DFT results

At the r2SCAN+U level, LaCrTeO6 (P-31c) shows a formation energy of -2.40 eV/atom. At the DFT (r2SCAN) level, MgLaCu2Sb2 (P-3m1) shows a formation energy of -0.56 eV/atom. At the DFT (r2SCAN) level, Ba2Zn2Al3 (C2/m) shows a formation energy of -0.23 eV/atom. According to LAK, AlPbP (P3m1) (remark: doubtful: it includes the strain energy of another functional's geometry) has a formation energy of -0.28 eV/atom. At the DFT (r2SCAN) level, Sc3TiO2N2 (P4/mmm) (spin-unpolarized) shows a formation energy of -2.61 eV/atom. According to DFT (r2SCAN), KNaTl2O2 (Cm) has a formation energy of -1.07 eV/atom. At the DFT (LDA) level, Sn2GeSiO8 (C2/m) (remark: doubtful: it includes the strain energy of another functional's geometry) shows a formation energy of -2.13 eV/atom. According to DFT (r2SCAN), Ba2Ga2Al2Se7S (Cm) has a formation energy of -1.42 eV/atom. According to DFT (r2SCAN), RbDyHgTe3 (Cmcm) has a formation energy of -1.17 eV/atom. According to DFT (r2SCAN), Ba2NiIrIn4 (Amm2) has a formation energy of -0.45 eV/atom. According to PBEsol+D3, InAsS3Se (P1) (remark: doubtful: it includes the strain energy of another functional's geometry) has a formation energy of -0.23 eV/atom. At the DFT (r2SCAN) level, Yb2O3 (Ia-3) shows a formation energy of -3.47 eV/atom. Experimentally, Yb2O3 (Ia-3) has a formation enthalpy of -433.7 kcal/mol (body-centred cubic, 298 K). According to DFT (r2SCAN), CoAu3Sn4 (P-3m1) has a formation energy of -0.08 eV/atom. At the DFT-PBEsol level, MnAu5Ag2 (I4/mmm) shows a formation energy of -0.05 eV/atom. According to DFT (r2SCAN), Ag6Mo2O7ClF3 (P3m1) has a formation energy of -1.40 eV/atom. According to r2SCAN+rVV10, InB3P3Sb (P3m1) has a formation energy of 0.10 eV/atom. At the PET-MAD-S 1.6 (machine-learned potential) level, Mg4Sc4ZnCu (Cmmm) shows a formation energy of -0.17 eV/atom. At the PBEsol+D3(BJ) level, Cd3HgS2Te2 (Pm) (remark: doubtful: it includes the strain energy of another functional's geometry) shows a formation energy of -0.34 eV/atom. At the TM level, Co2AgCu (R3m) (remark: doubtful: it includes the strain energy of another functional's geometry) shows a formation energy of 0.22 eV/atom. At the r2SCAN+rVV10 level, FeO(O2)(SO4) (P-1) shows a formation energy of -1.05 eV/atom. At the DFT (r2SCAN) level, LaNpO2Cl2 (P4mm) shows a formation energy of -3.31 eV/atom. According to RPA@r2SCAN, A15 V3Sn (Pm-3n) has a formation energy of -0.18 eV/atom. In experiments on V3Sn (Pm-3n), the formation enthalpy is -66.9 kJ/mol (cubic, 298 K). According to SOGGA, Ni2Sn (P63/mmc) (remark: doubtful: it includes the strain energy of another functional's geometry) has a formation energy of -0.25 eV/atom. According to hybrid DFT (HSE06), NiPtAl4 (P4/mmm) (1 + 1 superlattice) has a formation energy of -0.74 eV/atom. According to LAK, Ta3Ir2 (P4/mmm) (remark: doubtful: it includes the strain energy of another functional's geometry) has a formation energy of -0.54 eV/atom. According to RPA, β-LiAl (Fd-3m) (on the r2SCAN structure) has a formation energy of -0.22 eV/atom. In the lab, it shows a formation enthalpy of -48.6 kJ/mol (experimental value quoted from Barin's thermochemical tables). At the DFT (r2SCAN) level, Sc2CuGa3 (P3m1) shows a formation energy of -0.64 eV/atom. At the DFT (r2SCAN) level, YNi2GeP (I4mm) shows a formation energy of -0.92 eV/atom. According to vdW-DF-cx, Li2CaY3S6 (C2/m) has a formation energy of -2.22 eV/atom. At the r2SCAN+rVV10 level, TlInTe2 (R3m) shows a formation energy of -0.35 eV/atom. According to r2SCAN+rVV10, Sr3Rh2Sb3 (Cmcm) has a formation energy of -0.91 eV/atom. According to DFT (r2SCAN), HfPtGa (P-62m) has a formation energy of -1.03 eV/atom.